Calculated properties

According to r2SCAN with hybrid band edges, the GaN–amorphous La0.6Be0.4O1.3 interface (remark: a learned potential made the glass; this method failed a lab check: barrier for electrons) has an electron injection barrier of 1.745 eV.

According to HSE06, orthorhombic BaCu4As2 [Cmmm] ((100) plane strained biaxially by -1.2%) has a calculated energy gap of 0.00 eV.

According to HSE06, Cs2CaH4 [I4/mmm] has a calculated smallest valence-to-conduction band separation at the same k-point of 4.10 eV and a calculated fundamental gap including spin–orbit effects of 4.07 eV.

At the HSE06 level, a Zn_Mo center in rhombohedral MoAl5 [R-3c] (1 of 8 replaced) shows a DOS near E_F (about ±0.4 eV) of 0.257 states/eV per atom.

At the r2SCAN level, monoclinic InNb3O9 [P2_1] (remark: signs depend on the cell's orientation) shows a second-order NLO tensor element d22 of 5.12 pm/V, a second-order NLO tensor element d23 of 1.90 pm/V, a second-order NLO tensor element d14 of 1.29 pm/V and a second-order NLO tensor element d16 of 0.45 pm/V.

At the r2SCAN level, Nb4WSi3 [I4/mcm] shows an unscreened free-electron (Drude) plasma energy of 3.10 eV, a minimum unscreened plasma energy over polarizations of 2.89 eV, a position of the lowest plasmon resonance of 20.90 eV, a plasmonic quality factor −ε_1/ε_2 at 633 nm of 0.02, an α_s (opaque sample) of 42 % and a daylight transmittance of a 10 nm film of 19 %.

At the AFQMC level, CsCl-type strontium sulphide shows a V/N of 23.8 Å^3/atom. When SrS (Fm-3m) is measured, the volume is 27.14 Å³/atom (diffraction).

According to r2SCAN+rVV10, C12H13NOS [P21] has a number of electrons in occupied 2p states per N atom of 3.3, an occupied N 2p band center relative to the valence band maximum of -6.43 eV, a number of electrons in occupied 3p states per S atom of 4.3 and an occupied S 3p band center relative to the valence band maximum of -1.32 eV.